## cubic perovskite SrNbO<sub>3</sub>(1 0 0) slab
r2SCAN+rVV10 results
surface formation energy: 1.65 J/m²

## Zn<sub>7</sub>Al<sub>3</sub> (C2/m, #12)
r2SCAN meta-GGA results
44 component of the elastic stiffness tensor in Voigt notation: 6.9 GPa
55 component of the elastic stiffness tensor in Voigt notation: 50.9 GPa
66 component of the elastic stiffness tensor in Voigt notation: 6.1 GPa
15 component of the elastic stiffness tensor in Voigt notation: -18.0 GPa
25 component of the elastic stiffness tensor in Voigt notation: 1.0 GPa
35 component of the elastic stiffness tensor in Voigt notation: 18.2 GPa

## Ba<sub>8</sub>PdPt<sub>2</sub>In (P2/m, #10)
r2SCAN meta-GGA results
modulus of rigidity (G): 8.0 GPa
Young modulus: 21.1 GPa
lateral contraction ratio ν: 0.33
theoretical density: 4.96 g cm⁻³
bulk modulus −V(∂P/∂V): 20.1 GPa
A<sub>U</sub>: 0.88

## MgSe (R3m, #160)
r2SCAN+rVV10 results
mean net atomic charge of Mg from Bader analysis: 1.65 e
mean net atomic charge of Se from Bader analysis: -1.65 e

## Rb<sub>2</sub>Y<sub>2</sub>PaTe<sub>6</sub> (C2/m, #12)
r2SCAN+rVV10 results
calculated E<sub>g</sub>^dir: 0.82 eV
calculated E<sub>g</sub> (with SOC): 0.65 eV

## KICl<sub>2</sub> (P6<sub>3</sub>/mmc, #194)
HSE06 hybrid DFT results
volume: 42.9 Å³/atom
lab value: KICl2 (P21/c): volume 33.47 Å³/atom (diffraction)

## Pb<sub>7</sub>SnS<sub>8</sub> (I4/mmm, #139), antimony at the lead position (Sb<sub>Pb</sub>) (site 1 of 2), substitution level 1/14
GGA-PBEsol results
remark: doubtful
ΔE<sub>sub</sub>: 1.13 eV

## HfIrSn, (110) film, about 9 Å thick
HSE06 hybrid DFT results
calculated band gap E<sub>g</sub>: 0.00 eV

## K2CuTaSe4 (Fddd), electrons
r2SCAN+SOC results
peak thermoelectric power factor per relaxation time at 300 K: 11 ×10¹⁰ W/(m K² s)
peak thermoelectric power factor per relaxation time at 600 K: 15 ×10¹⁰ W/(m K² s)
peak thermoelectric power factor per relaxation time at 900 K: 16 ×10¹⁰ W/(m K² s)

## ScFe<sub>2</sub>Pt<sub>9</sub> (P4/mmm, #123)
r2SCAN meta-GGA results
Sc-site V<sub>zz</sub>: 0.06 ×10²¹ V/m²
Sc-site field-gradient asymmetry parameter: 0.00
absolute value of the nuclear quadrupole coupling constant of scandium: 0.327 MHz
highest-frequency Sc NQR line: 0.070 MHz
Fe-site V<sub>zz</sub>: 0.44 ×10²¹ V/m²
Fe-site field-gradient asymmetry parameter: 0.00

## ScInGaAlAs4 (Pm), at 2 GPa
GGA-PBEsol results
remark: doubtful
conduction-band effective mass: 0.11 m0

## ZrFeSi (Pnma, #62)
r2SCAN meta-GGA results
Zr-site V<sub>zz</sub>: -2.26 ×10²¹ V/m²
Zr-site field-gradient asymmetry parameter: 0.37
absolute value of the nuclear quadrupole coupling constant of zirconium: 9.63 MHz
highest-frequency Zr NQR line: 2.81 MHz
Fe-site V<sub>zz</sub>: 2.16 ×10²¹ V/m²
Fe-site field-gradient asymmetry parameter: 0.40